Computed values

r²SCAN+rVV10 run on MgGa₂SnAs₄ (space group I-42m, no. 121), at 600 K finished: ω at 50% κph accumulation = 42 cm-1, ω at 90% κph accumulation = 107 cm-1
r²SCAN+rVV10 run on Ag₂MgGeTe₄ (space group I-42m, no. 121) finished: m* of holes parallel to the (001) plane = 0.51 mₑ, hole effective mass along c = 0.55 mₑ
r²SCAN+SOC run on Y₃CBi (space group P6₃/mmc, no. 194), (10-10) slab, 17.5 Å film finished: work function Φ = 3.5 eV
r²SCAN run on Ca₃Al₃P (space group P2₁/m, no. 11) finished: mean atoms-in-molecules (AIM) charge on Ca = 1.36 e, mean atoms-in-molecules (AIM) charge on Al = -0.65 e, mean atoms-in-molecules (AIM) charge on P = -2.14 e
r²SCAN run on LaNi₇Pt₄₈Zn₇Al (space group F-43m, no. 216) finished: formation energy per atom = -0.3 eV atom⁻¹
r²SCAN run on ordered Pd₃Sn₀.₇₅Ge₀.₂₅ (space group P4/mmm, no. 123) finished: volume-normalised absorption cross-section of a small spherical particle in water over 400–700 nm = 12 μm²/μm³, volume-normalised absorption cross-section of a small spherical particle in water over 700–1350 nm = 2.4 μm²/μm³
HSE run on Cu₄SnP₁₀ (space group R3m, no. 160) finished: computed lowest direct bandgap = 1.50 eV, computed electronic band gap Eg with SOC included = 1.04 eV, computed Eg^dir (with SOC) = 1.49 eV
r²SCAN run on ScTaSi2O8 (space group I-4m2) finished: formation energy per atom = -3.2 eV atom⁻¹
DFT-LDA run on HoGeSi (space group Cmcm, no. 63), (061) slab finished: work function Φ = 4.5 eV
r²SCAN run on MnFeSn (space group Cmcm) finished: logarithmic volume derivative of the magnetic moment = 0.57, modulus of hydrostatic compression = 97.4 GPa
HSE run on Ir₄BSi (space group C2/m, no. 12) finished: computed Eg = 0.0 eV
r²SCAN run on Ba₃ZnO₄ (space group Cmc2₁, no. 36), (100) slab finished: surface energy σ = 0.5 J m⁻²
r²SCAN run on WNi₆Sn (space group P4/mmm, no. 123) finished: lowest Γ-point phonon frequency excluding acoustic modes (imaginary reported as negative) = 108.8 cm-1
r²SCAN run on Sr2ScPd7P3 (space group I-4m2) finished: 4d-projected local density of states at the Fermi level per eV per strontium atom = 0.20, 3d-projected local density of states at the Fermi level per eV per scandium atom = 0.24, 4d-projected local density of states at the Fermi level per eV per palladium atom = 0.27, 3p-projected local density of states at the Fermi level per eV per phosphorus atom = 0.47
HSE run on Zr2N2S (space group P63/mmc) finished: volume = 14 Å3/atom; vs measured: volume = 14.47 Å³/atom (diffraction)
r²SCAN run on MgZrCu (space group P-62m) finished: main component Vzz of the EFG tensor at Mg = 0.39 ×10²¹ V/m², η of the EFG at Mg = 0.37, Mg quadrupolar coupling constant CQ (absolute value) = 1.86 MHz, frequency of the uppermost Mg NQR line = 0.543 MHz, main component Vzz of the EFG tensor at Zr = 5.07 ×10²¹ V/m², η of the EFG at Zr = 0.08
HSE run on Li₂Ba₂BiP (space group P-6m2, no. 187) finished: computed lowest direct bandgap = 1.19 eV, computed electronic band gap Eg with SOC included = 0.65 eV, computed Eg^dir (with SOC) = 0.67 eV
r²SCAN+U run on Mn₄O₇F (space group P2₁, no. 4) finished: DOS at EF = 0.048 per eV per atom
r²SCAN+rVV10 run on NbN(100) [Fm-3m] on a CuAl₂(101) [I4/mcm] substrate finished: work of separation W_sep = 1.70 J m⁻², closest atomic contact across the interface = 1.92 angstrom, CPD = -1.46 eV
r²SCAN+rVV10 run on Ba3MnAmS6 (space group R-3c) finished: net spin moment = 0.9 μB per atom
r²SCAN run on Sc₁₂TiIn₃ (space group P4/mmm, no. 123) finished: DOS at EF = 0.68 per eV per atom
DD-r²SCANH run on zincblende AlN finished: computed Eg = 5.6 eV; vs measured: band gap = 5.34 eV (zincblende)
r²SCAN+rVV10 run on Fm-3m GeTe(110) on I4/mcm Ba3SiO5(112) finished: work of separation W_sep = 0.547 J m⁻², closest atomic contact across the interface = 1.85 angstrom, interface dipole Δ = 2.15 eV
r²SCAN run on Pd₅CuAs (space group P4/mmm, no. 123) finished: 4d-projected local density of states at the Fermi level per eV per palladium atom = 0.29, 3d-projected local density of states at the Fermi level per eV per copper atom = 0.33, 4s-projected local density of states at the Fermi level per eV per arsenic atom = 0.079, 4p-projected local density of states at the Fermi level per eV per arsenic atom = 0.41
r²SCAN+U+rVV10 run on CaCo₂Mn₄O₁₂ (space group C2, no. 5) finished: magnetic polarization J = 0.68 T
r²SCAN run on ZnGaAlSe₄ (space group I-4, no. 82), at 600 K finished: 50% quantile of the κL-weighted phonon frequency distribution for a 100 nm grain size = 51 cm-1, 90% quantile of the κL-weighted phonon frequency distribution for a 100 nm grain size = 97 cm-1
r²SCAN+rVV10 run on amorphous Si71B21Ca8 oxynitride with 20% N (remark: a learned potential made the glass) finished: vibrational specific heat (harmonic, T = 100 K) = 0.257 J/(g K), vibrational specific heat (harmonic, T = 150 K) = 0.408 J/(g K), vibrational specific heat (harmonic, T = 200 K) = 0.538 J/(g K), vibrational specific heat (harmonic, T = 250 K) = 0.650 J/(g K), vibrational specific heat (harmonic, T = 300 K) = 0.745 J/(g K), vibrational specific heat (harmonic, T = 400 K) = 0.892 J/(g K)
MACE-MPA-0 (machine-learned potential) run on MgCd3S3Se (space group Fmmm) finished: formation energy per atom = -0.7 eV atom⁻¹
r²SCAN with HSE06 band edges run on GaAlO₃ (space group Pna2₁, no. 33), Al vacancy, site 4a at 0.19 0.16 0.41 finished: ε(3-/2-) − Ev = 3.12 eV, Ec − ε(3-/2-) = 2.16 eV
r²SCAN run on Zr₃Pd₄Bi₂Sb₂ (space group I-42m, no. 121) finished: 6p orbital population per Bi atom (occupied states) = 3.6, barycentre of the filled part of the Bi 6p band referenced to the valence band edge Ev = -2.61 eV, 5s orbital population per Sb atom (occupied states) = 1.6, barycentre of the filled part of the Sb 5s band referenced to the valence band edge Ev = -9.92 eV, 5p orbital population per Sb atom (occupied states) = 3.6, barycentre of the filled part of the Sb 5p band referenced to the valence band edge Ev = -3.22 eV
r²SCAN run on ZnPdScO₄ (space group C2/c, no. 15), at 600 K finished: ω at 50% κph accumulation = 62 cm-1, ω at 90% κph accumulation = 164 cm-1
r²SCAN run on ordered Hf₀.₂₅Zr₀.₇₅Co₂ (space group R3m, no. 160) finished: local magnetic moment on Hf = -0.30 μ_B